compound & symmetry & case & experiment & theory & result \\
\hline
3C-SiC & F-43m & +1.5% biaxial strain in the (110) plane & unstrained SiC (3C, F-43m): band gap = 2.4 eV (indirect, low temperature) & HSE06@PBE & calculated band gap 2.15 eV \\
AlSr$_{2}$SbO$_{6}$ & No. 148 & - & - & r²SCAN & energy of formation -2.79 eV/atom \\
MoSSe & No. 164 & two-dimensional structure, 4 layers & - & PBE+D3(BJ) & cleavage energy 0.52 J/m2 \\
AlGa$_{3}$In$_{2}$N$_{6}$ & No. 6 & neutral Al antisite on the Ga site ($\mathrm{Al_{Ga}}$) (site 3 of 3), 24-atom cell, from the pure elements & - & GGA-PBE & defect formation energy -1.71 eV \\
ZrSiS & No. 129 & - & bulk modulus = 141 GPa (tetragonal PbFCl-type, high-pressure synchrotron XRD) & PET-OMAD-S (machine-learned potential) & bulk modulus 131 GPa \\
MoWC & No. 156 & on the lattice of HfMoC & - & r²SCAN & phonon-limited resistivity at 300 K 29.2 μΩ cm \\
ZrSiC$_{2}$ & No. 160 & +0.75% uniaxial strain along [0001] & - & GW (G0W0 from PBEsol) & calculated band gap 1.36 eV \\
orthorhombic SnTi$_{3}$ & - & - & a = 5.87, b = 10.37, c = 4.76 Å (93 K, powder X-ray diffraction, on the paper's own axes); SnTi3 (P63/mmc): density = 6 g/cm³ & GGA-PBE & lattice constant a 5.774 Å; lattice constant b 10.51 Å; lattice constant c 4.749 Å; density 6.048 g/cm³; mean distance to the nearest neighbour 2.836 Å; shortest distance between two atoms 2.787 Å \\
Rb2CuMoCl6 & P-6m2 & - & - & r²SCAN+rVV10 & net moment 0.00 μB/atom \\
Pu$_{2}$SrO$_{6}$ & No. 151 & - & - & r²SCAN & calculated band gap 0.70 eV \\
Zn$_{2}$Cd$_{3}$Hg$_{2}$Mg & No. 38 & - & - & r²SCAN & energy of formation 0.03 eV/atom \\
cubic BaCl$_{2}$ & No. 225 & - & - & LDA & hole mass (harmonic mean over directions) 1.056 m_e \\
zinc-blende CdSe & F-43m & at 3 GPa & CdSe (P63mc) at ambient pressure: volume = 28.05 Å³/atom (diffraction) & GGA-PBEsol & volume 26.7 Å³/atom \\
delafossite CuScO2 & R-3m & temperature: 300, bands: hse06, carriers: holes, doping: 19 & - & strained cells' levels (r²SCAN, without spin-orbit coupling) & holes' deformation potential 0.7 eV \\
Be$_{2}$Ir$_{2}$Sr & No. 139 & - & - & GGA-PBE & density 10.02 g/cm³; energy above competing phases 199 meV/atom; cohesive energy 4.99 eV/atom; states at Fermi level 0.35 per eV per atom \\
B$_{2}$SeS & No. 186 & - & - & r²SCAN+rVV10 & density-of-states mass of the electrons 2.47 mₑ; electron mass in the lightest direction 0.34 mₑ; electron mass in the heaviest direction 1.08 mₑ; electrons' distance to the next band at their edge 0.38 eV; density-of-states mass of the holes 0.90 mₑ; hole mass in the lightest direction 0.26 mₑ \\
Pb$_{2}$CdCa$_{3}$ & No. 129 & - & - & r²SCAN & density 6.17 g/cm³; energy above competing phases 8 meV/atom; cohesive energy 2.76 eV/atom; states at Fermi level 0.35 per eV per atom \\
ReCs$_{2}$Cl$_{6}$ & No. 225 & - & - & time-dependent LDA & main peak of electron energy loss by TDDFT 22.9 eV \\
BiMg$_{6}$As$_{3}$ & No. 8 & - & - & GGA-PBEsol & volume 22.8 Å³/atom \\
Janus SnSSe & P3m1 & sheet, 1 layer & - & PET-OMat-S+D3(BJ) (machine-learned potential) & cleavage energy 0.33 J/m2 \\
NeFeF$_{3}$ & No. 221 & - & - & r²SCAN+U & net moment 0.00 μB/atom \\
SrBr$_{2}$ & No. 225 & on the lattice of SrCl2 & - & PBE0@PBE & calculated smallest direct gap 6.103 eV \\
PdSeS & No. 9 & - & - & TASK & calculated excess of the least direct gap over the band gap in TASK 0.22 eV \\
AlLi$_{3}$F$_{6}$ & No. 5 & - & - & r²SCAN & net moment 0.00 μB/atom \\